{"formula": "CsAs2S4", "sg": "P-1", "xc": "r²SCAN+rVV10", "electron effective mass m* [m0]": 0.90}
{"formula": "FeO", "sg": "P42/mmc", "experimental value": "FeO (wustite, Fm-3m): formation enthalpy = -272 kJ/mol (298 K)", "xc": "r²SCAN+U", "formation energy from the elements [eV atom⁻¹]": -1.38}
{"formula": "TaLiNaCsS4", "sg": "I-4", "xc": "rev-vdW-DF2", "V/N [Å³ per atom]": 27.9}
{"formula": "PdAs2F12", "sg": "P-1", "xc": "r²SCAN+rVV10", "V/N [Å³ per atom]": 12.2}
{"formula": "RbLiAg2Te2", "sg": "C2/m", "xc": "r²SCAN", "electronic band gap at the r2SCAN level without SOC [eV]": 0.85}
{"formula": "BiMgCa2N", "sg": "P4/mmm", "xc": "HSE06", "calculated fundamental gap including spin–orbit effects [eV]": 0.00}
{"formula": "C2H6O6", "sg": "P21/c", "case": "at 6 GPa", "experimental value": "C2H6O6 (P21/c) at ambient pressure: volume = 8.75 Å³/atom (100 K, diffraction)", "xc": "optPBE-vdW", "V/N [Å³ per atom]": 7.1}
{"formula": "Ca2HoSbO6", "sg": "R3", "xc": "HSE06", "remark": "4f levels left out", "calculated band-gap energy [eV]": 5.57}
{"formula": "Cmcm AgCuS(001) on P-3m1 HfSe2(0001)", "xc": "r²SCAN+rVV10", "ideal work of separation (W_sep) [J m⁻²]": 0.52, "shortest distance across the interface [Å]": 2.60, "interfacial dipole shift [eV]": 0.06}
{"formula": "TiRuAl2", "sg": "F-43m", "case": "+1.5% biaxial strain in the (111) plane", "xc": "ωB97X", "calculated Eg^dir [eV]": 4.455}
{"formula": "V3OF7", "sg": "C2221", "xc": "r²SCAN+U shifted to the HSE06 gap", "calculated energy difference ΔE (absorption onset minus band gap) [eV]": 0.02, "absorption threshold for vertical transitions at α = 10 μm⁻¹ [eV]": 2.78, "direct optical absorption coefficient α at λ = 589 nm [per μm]": 0.00, "limiting efficiency of a 0.5-micrometre-thick solar cell based on the direct absorption spectrum [%]": 8.3}
{"formula": "PdNiLa2N", "sg": "P4/mmm", "xc": "r²SCAN", "DOS at EF [per eV per atom]": 0.63}
{"formula": "In4ScSr3", "sg": "P4/mmm", "xc": "r²SCAN", "bulk modulus K [GPa]": 38}
{"formula": "Am3AlCoS7", "sg": "P63", "xc": "r²SCAN", "Co 3d contribution to N(EF) in states per eV per Co atom": 0.15, "Al 3p contribution to N(EF) in states per eV per Al atom": 0.014, "Am 6d contribution to N(EF) in states per eV per Am atom": 0.065, "Am 5f contribution to N(EF) in states per eV per Am atom": 1.90, "S 3p contribution to N(EF) in states per eV per S atom": 0.17}
{"formula": "ZrYONS", "sg": "P3m1", "xc": "r²SCAN", "V/N [Å³ per atom]": 15.4}
{"formula": "Nb15SnSr24O64", "sg": "R3m", "xc": "r²SCAN", "remark": "the magnetic order is undecided", "net magnetization [μB per atom]": 0.01}
{"formula": "ZrAg2CaF8", "sg": "Pmmm", "xc": "HSE06", "calculated Eg^dir [eV]": 4.59, "calculated fundamental gap including spin–orbit effects [eV]": 4.46}
{"formula": "Sn2Zn2As3N", "sg": "C2", "case": "Tb_Zn", "xc": "r²SCAN with HSE06 band edges", "remark": "4f levels left out", "charge-state transition level (1+/0) referenced to the VBM [eV]": 0.28, "charge-state transition level (1+/0) under the CBM [eV]": 0.00}
{"formula": "MgSc2S4", "sg": "Pnma", "experimental value": "MgSc2S4 (Fd-3m): band gap = 3.0 eV (powder, 300 K, optical)", "xc": "HSE06", "calculated Eg^dir [eV]": 2.79, "calculated fundamental gap including spin–orbit effects [eV]": 2.78}
{"formula": "TiNi6O8", "sg": "Fm-3m", "xc": "r²SCAN+U", "ρ [g/cm^3]": 5.97}
{"formula": "MnVTa2", "sg": "P4/mmm", "xc": "r²SCAN", "avg. Im ε_inter for λ from 800 to 2500 nm": 37}
{"formula": "Co4FeHf5", "sg": "P4/mmm", "xc": "r²SCAN", "saturation magnetic polarisation Js [T]": 0.30, "spin polarization at EF [%]": 62}
{"formula": "MnMgC2O6", "sg": "R-3", "xc": "r²SCAN", "V/N [Å³ per atom]": 9.7}
{"formula": "In2La4CaSrN2", "sg": "I4/mmm", "case": "+3.6% uniaxial strain along [110], other dimensions held", "xc": "PBEsol", "energy difference ΔE with respect to the unstrained lattice [meV/atom]": 12.19, "uniaxial stress σ (positive in tension) [GPa]": 4.027}